First-principles data

B11 ZrAg | r2SCAN | in-plane ρλ product 12.17 10⁻¹⁶ Ω m² | ρλ along the c-axis 16.58 10⁻¹⁶ Ω m²
Rb2NiVS4 in Fddd, orthorhombic | r2SCAN+rVV10 | crystal density 3.31 g/cm^3 | formation energy ΔEcp relative to the most competing phases -16 meV per atom | atomisation energy per atom 4.17 eV per atom
ordered Mg0.5Cd0.5 in Pm-3m, cubic | r2SCAN+rVV10 | photon-energy span of the hyperbolic band 0.00 eV | CIELAB chroma 3 | CIE L* 93 | a* -3 | CIELAB yellow-blue coordinate b* -1 | smallest eigenvalue of the plasma frequency tensor 8.54 eV
B2 CoAl, under 9 GPa | LDA | V/N 10 Å^3/atom
CdGeN2 in I-42d, tetragonal | r2SCAN | V/N 13 Å^3/atom
NbWCN in P3m1, trigonal | PBEsol | in-plane ρλ product 20.30 10⁻¹⁶ Ω m² | ρλ along the c-axis 21.73 10⁻¹⁶ Ω m²
α-SnSe, two-dimensional crystal, layer count 4 | HSE06@PBE | theoretical band gap Eg 1.1 eV; vs experiment: SnSe (alpha phase monolayer, staggered black-phosphorus type, Pnma): band gap 2.12 eV (monolayer, film, 4.2 K, scanning tunneling spectroscopy)
NaSnCl3 in R3c, rhombohedral | PBEsol | V/N 28 Å^3/atom